{"formula": "Ta2GeC", "sg": "P6_3/mmc", "xc": "DFT (PBE)", "V/N [Å3/atom]": 14.3}
{"formula": "TbB2C2", "sg": "P4/mbm", "xc": "DFT (PBE)", "E_form [eV per atom]": -0.45}
{"formula": "metallic silver (Ag)", "case": "-2% equibiaxial strain in (001)", "xc": "WC", "remark": "doubtful", "strain energy [meV atom⁻¹]": 2.941}
{"formula": "TlMnZrF7", "sg": "Cmcm", "xc": "DFT (PBE)", "V/N [Å3/atom]": 15.8, "measured": "TlMnZrF7 (P21/m): volume 15.17 Å³/atom (293 K, diffraction)"}
{"formula": "CaLa5In2", "sg": "I4/mmm", "xc": "DFT (PBEsol)", "net magnetic moment μ [μB/atom]": 0.00}
{"formula": "Ti2WO6", "sg": "P4_2/mnm", "xc": "DFT (r2SCAN)", "V/N [Å3/atom]": 10.7}
{"formula": "RbBrCl2", "sg": "P6_222", "xc": "DFT (r2SCAN)", "crystallographic density D_x [g/cc]": 2.81, "ΔE vs. competing phases [meV atom⁻¹]": 124, "cohesive energy [eV per atom]": 2.26}
{"formula": "PdHg4", "sg": "Im-3m", "xc": "DFT (r2SCAN)", "plasma energy ħω_p (r2SCAN) [eV]": 4.14, "r2SCAN square-wire resistivity ρ (w = 8 nm, T = 300 K) [uOhm cm]": 46.6, "phonon-limited resistivity at 77 K from the Ziman formula (r2SCAN) [uOhm cm]": 6.25, "phonon-limited (1/ρ)(dρ/dT) at T = 300 K from r2SCAN [% per K]": 0.34, "Drude relaxation time at 300 K (r2SCAN) [fs]": 11.0, "r2SCAN electrical resistivity anisotropy ratio (max/min)": 1}
{"formula": "AlBP2", "sg": "P-4m2", "case": "under an applied pressure of 10 GPa", "xc": "DFT (PBEsol)", "lowest ω_opt(Γ) (< 0 if imaginary) [cm-1]": 151.7, "average lattice thermal conductivity at 300 K [W/m-K]": 97.12, "phonon thermal conductivity perpendicular to the c-axis at 300 K [W/m-K]": 107.9, "c-axis phonon thermal conductivity κ_ph at T = 300 K [W/m-K]": 75.59, "direction-averaged lattice contribution to the thermal conductivity at 300 K with every element isotopically pure [W/m-K]": 98.31}
{"formula": "TiVO3", "sg": "R3c", "xc": "r2SCAN+rVV10", "V/N [Å3/atom]": 10.1}
{"formula": "w-BN", "sg": "P63mc", "case": "at 3 GPa", "xc": "PW91", "computed bandgap [eV]": 5.23, "measured": "BN (hexagonal, P63/mmc) at ambient pressure: band gap 6.4 eV (approximate)"}
{"formula": "Cs2NiI4", "sg": "P4/mmm", "xc": "r2SCAN+rVV10", "V/N [Å3/atom]": 48.4}
{"formula": "LaMgAsI2", "sg": "P3m1", "xc": "r2SCAN+rVV10", "electron density-of-states effective mass [m₀]": 2.18, "electron effective mass in the lightest direction [m₀]": 0.78, "electron effective mass in the heaviest direction [m₀]": 1.32, "splitting between the lowest and next conduction bands at the conduction band minimum [eV]": 1.18, "hole density-of-states effective mass [m₀]": 3.22, "minimum eigenvalue of the hole effective-mass tensor [m₀]": 0.61}
{"formula": "Na2PtBr4", "sg": "I4/m", "xc": "rev-vdW-DF2", "computed bandgap [eV]": 1.50}
{"formula": "Zn4Se3O", "sg": "P-43m", "xc": "revPBE+D3(BJ)", "formation energy referenced to the F-43m phases of ZnSe and ZnO [meV atom⁻¹]": 98.53}
{"formula": "LuNi2In7", "sg": "I4/mmm", "xc": "DFT (r2SCAN)", "E_form [eV per atom]": -0.30}
{"formula": "Pd3Bi5Sb", "sg": "P31m", "xc": "DFT (r2SCAN)", "crystallographic density D_x [g/cc]": 10.73, "cohesive energy [eV per atom]": 3.11, "electronic DOS g(E_F) [per eV per atom]": 0.42}
{"formula": "Ni12Fe11TiO32", "sg": "R3m", "xc": "r2SCAN+U", "crystallographic density D_x [g/cc]": 5.41, "ΔE vs. competing phases [meV atom⁻¹]": 10, "electronic DOS g(E_F) [per eV per atom]": 0.25}
{"formula": "LiCo3O4", "sg": "Cmmm", "xc": "r2SCAN+U", "crystallographic density D_x [g/cc]": 5.54, "ΔE vs. competing phases [meV atom⁻¹]": 74}
{"formula": "rock-salt lutetium monosulfide", "case": "+1.5% equibiaxial strain in (001)", "xc": "DFT (PBEsol)", "crystallographic density D_x [g/cc]": 8.956, "avg. NN distance r_NN [Å]": 2.646, "minimum first-shell distance around Lu [Å]": 2.646, "longest Lu–neighbour distance in the first coordination sphere [Å]": 2.693, "lattice strain perpendicular to the (001) planes [%]": -0.296}
{"formula": "SrPdN", "sg": "P4_2/mmc", "xc": "rev-vdW-DF2", "crystallographic density D_x [g/cc]": 6.17, "ΔE vs. competing phases [meV atom⁻¹]": 51, "electronic DOS g(E_F) [per eV per atom]": 0.41}
{"formula": "TaVMo2B4", "sg": "Amm2", "xc": "DFT (r2SCAN)", "V/N [Å3/atom]": 10.2}
{"formula": "Hg3SnSe2F6", "sg": "P-3m1", "xc": "r2SCAN+rVV10", "crystallographic density D_x [g/cc]": 6.95, "cohesive energy [eV per atom]": 3.06}
{"formula": "NaAlTe2", "sg": "Pna2_1", "xc": "DFT (r2SCAN)", "crystallographic density D_x [g/cc]": 3.69, "ΔE vs. competing phases [meV atom⁻¹]": 10, "cohesive energy [eV per atom]": 3.13}
{"formula": "zinc-doped GaP with a dopant concentration of 10^19 cm⁻³, annealed at 475 °C after growth at 900 °C, an anion share of 0.6 and a hydrogen partial pressure of 10^−1 bar", "xc": "HSE (33% exact exchange) defect energies in mass action", "base-10 logarithm of the hole concentration per cm³": 18.99, "log10 of the solubility limit in cm⁻³": 19.40, "chemical-potential supersaturation [eV]": -0.156}
{"formula": "Eu2O2S", "sg": "P-3m1", "xc": "DFT (PBEsol)", "f-electron excitation energy to the unoccupied bands in the Hubbard-I approximation [eV]": 7.8}
{"formula": "MnBi", "sg": "P63/mmc", "xc": "DFT (r2SCAN)", "V/N [Å3/atom]": 24.6}
{"formula": "Ti(SeO3)2", "sg": "P-3", "xc": "DFT (r2SCAN)", "ε_∞": 4.49}
{"formula": "LiMnRhO4", "sg": "Imma", "xc": "r2SCAN+U+rVV10", "E_form [eV per atom]": -1.72}
{"formula": "Ca3Cd2", "sg": "P4/mbm", "case": "wavelength: 633, thickness: 10", "xc": "PBE, from the optical spectrum", "Drude plasma energy ħω_p [eV]": 4.02}
{"formula": "Pr3TiSb5", "sg": "P63/mcm", "xc": "r2SCAN+rVV10", "crystallographic density D_x [g/cc]": 7.38, "ΔE vs. competing phases [meV atom⁻¹]": 25, "electronic DOS g(E_F) [per eV per atom]": 0.35}
{"formula": "CsCl-type LuRh", "xc": "DFT (r2SCAN)", "crystallographic density D_x [g/cc]": 12.46, "cohesive energy [eV per atom]": 5.90, "electronic DOS g(E_F) [per eV per atom]": 0.32}